Computed values

triclinic Ga1 O2 P1 S2 in P1, #1 by HSE06+BSE -> binding energy of the lowest direct exciton 1.050 eV, energy of the lowest bright exciton 3.683 eV, refractive index at 589 nm with excitons 2.084
tetragonal Ge1 Hf1 O8 Zr2 in I-4, #82 by HSE06+BSE -> binding energy of the lowest direct exciton 0.674 eV, energy of the lowest bright exciton 5.364 eV, refractive index at 589 nm with excitons 2.233
layered perovskite Rb2MgF4 by HSE06+BSE -> binding energy of the lowest direct exciton 1.547 eV, energy of the lowest bright exciton 7.060 eV, refractive index at 589 nm with excitons 1.503
orthorhombic Cd1 F1 H1 O1 in Pmn21, #31 by G0W0+BSE -> binding energy of the lowest direct exciton 0.644 eV, energy of the lowest bright exciton 3.724 eV, refractive index at 589 nm with excitons 1.712
rhombohedral Ba2 Hg1 O3 in R-3m, #166 by HSE06+BSE -> binding energy of the lowest direct exciton 0.956 eV, refractive index at 589 nm with excitons 2.061
ZrMo2O8 in P-3m1 by HSE06+BSE -> binding energy of the lowest direct exciton 1.238 eV, energy of the lowest bright exciton 3.506 eV, refractive index at 589 nm with excitons 2.144
C2H5N3S3 in Cc by G0W0+BSE -> binding energy of the lowest direct exciton 1.448 eV
monoclinic C5H5FBrN in P21/m, #11 by HSE06+BSE -> binding energy of the lowest direct exciton 1.095 eV, energy of the lowest bright exciton 2.541 eV
C2ZnN2 in I-42d by HSE06+BSE -> binding energy of the lowest direct exciton 2.793 eV, energy of the lowest bright exciton 4.784 eV, refractive index at 589 nm with excitons 1.566 [lab value: C2ZnN2 (Pn-3m): refractive index 1.47 (powder, at 589 nm, grain immersion in white light)]
monoclinic O8 Sn1 Sr2 Ti2 in C2/m, #12 by G0W0+BSE -> binding energy of the lowest direct exciton 1.054 eV, energy of the lowest bright exciton 4.336 eV, refractive index at 589 nm with excitons 2.055
Rb2SCl6 in Fm-3m by HSE06+BSE -> binding energy of the lowest direct exciton 1.033 eV, energy of the lowest bright exciton 2.111 eV
triclinic C6H12N2O4 in P-1, #2 by HSE06+BSE -> binding energy of the lowest direct exciton 2.707 eV, energy of the lowest bright exciton 4.101 eV
ZrSiO4 in I41/amd, +2% biaxial strain in the (110) plane, other dimensions held by HSE06+BSE -> binding energy of the lowest direct exciton 0.877 eV, energy of the lowest bright exciton 5.596 eV, refractive index at 589 nm with excitons 2.050 [lab value: unstrained ZrSiO4 (zircon, I41/amd): refractive index 1.96 (at 589 nm, average over directions)]
triclinic Au1 Cd1 F5 in P-1, #2, -2.25% biaxial strain in the (001) plane, other dimensions held by G0W0+BSE -> binding energy of the lowest direct exciton 4.303 eV, energy of the lowest bright exciton 5.616 eV, refractive index at 589 nm with excitons 1.544
hexagonal As1 Cl1 Se1 in P63mc, #186, two-dimensional crystal, 1 layer by HSE06+BSE -> binding energy of the lowest direct exciton 0.675 eV, energy of the lowest bright exciton 2.103 eV
trigonal Bi1 Br6 Cs1 Mg1 in P312, #149 by HSE06+BSE -> binding energy of the lowest direct exciton 1.096 eV, energy of the lowest bright exciton 3.345 eV, refractive index at 589 nm with excitons 2.123
wurtzite BeO in P63mc, -1% biaxial strain in the (10-10) plane by HSE06+BSE -> binding energy of the lowest direct exciton 0.667 eV, energy of the lowest bright exciton 9.072 eV, refractive index at 589 nm with excitons 1.787 [lab value: unstrained BeO (P63mc): refractive index 1.724 (at 589 nm); unstrained BeO (wurtzite, P63mc): exciton binding energy 175 meV]
orthorhombic magnesium sesquicarbide in Pnnm, #58, +2% biaxial strain in the (001) plane by HSE06+BSE -> binding energy of the lowest direct exciton 0.629 eV
HfZrO4 in Cmmm, at 9 GPa by HSE06+BSE -> binding energy of the lowest direct exciton 0.424 eV, refractive index at 589 nm with excitons 2.209
cubic potassium molybdate in Fd-3m, #227, on the lattice of Ag2MoO4 by HSE06+BSE -> binding energy of the lowest direct exciton 3.020 eV, energy of the lowest bright exciton 3.680 eV, refractive index at 589 nm with excitons 1.790
monoclinic calcium orthovanadate in C2, #5 by HSE06+BSE -> binding energy of the lowest direct exciton 1.721 eV, energy of the lowest bright exciton 3.865 eV, refractive index at 589 nm with excitons 2.058 [lab value: Ca3V2O8 (R3c): refractive index 1.89 (single crystal, about 2% Nd)]
trigonal Ba1 Fe1 H8 Mg2(10-10) in P-3m1, #164, 3.9 Å film by HSE06+BSE -> binding energy of the lowest direct exciton 2.209 eV, energy of the lowest bright exciton 3.114 eV
cubic rubidium hexafluorotantalate in Fm-3m, #225 by HSE06+BSE -> binding energy of the lowest direct exciton 4.926 eV, energy of the lowest bright exciton 4.573 eV, refractive index at 589 nm with excitons 1.391
AgInS2O8 in C2/m by HSE06+BSE -> binding energy of the lowest direct exciton 1.405 eV, reflectance at 589 nm 7.212 %, refractive index at 589 nm 1.734
orthorhombic O2 Y1 in Immm, #71, on the lattice of LaO2 by HSE06+BSE -> binding energy of the lowest direct exciton 1.619 eV, energy of the lowest bright exciton 3.168 eV, refractive index at 589 nm with excitons 2.017
BaSrLaTaO6 in Cm by HSE06+BSE (remark: doubtful) -> binding energy of the lowest direct exciton 0.680 eV, refractive index at 589 nm with excitons 2.165
hexagonal lithium iodate in P63, #173, +1.6% biaxial strain in the (0001) plane, other dimensions held by HSE06+BSE -> binding energy of the lowest direct exciton 1.282 eV, energy of the lowest bright exciton 4.133 eV, refractive index at 589 nm with excitons 2.044 [lab value: unstrained LiIO3 (hexagonal, P63): refractive index 1.883 (at 633 nm)]
tetragonal Ca2 Ga1 Nb1 O6 in I4/m, #87, on the lattice of Sr2GaNbO6 by HSE06+BSE -> binding energy of the lowest direct exciton 0.872 eV, energy of the lowest bright exciton 4.628 eV, refractive index at 589 nm with excitons 2.215
tetragonal carbon diselenide in P42/mnm, #136 by HSE06+BSE -> binding energy of the lowest direct exciton 2.228 eV, energy of the lowest bright exciton 2.620 eV
tetragonal Mg4 O5 Zn1 in I4/mmm, #139, at 9 GPa by HSE06+BSE -> binding energy of the lowest direct exciton 0.469 eV, energy of the lowest bright exciton 5.597 eV, refractive index at 589 nm with excitons 1.851
tetragonal Br8 Hf1 Th1 in I-4m2, #119 by HSE06+BSE (remark: doubtful) -> binding energy of the lowest direct exciton 0.659 eV, refractive index at 589 nm with excitons 2.361
tetragonal Ba2 La1 O6 Ta1 in I4/m, #87 by G0W0+BSE (remark: doubtful) -> binding energy of the lowest direct exciton 0.618 eV, energy of the lowest bright exciton 5.219 eV, refractive index at 589 nm with excitons 2.136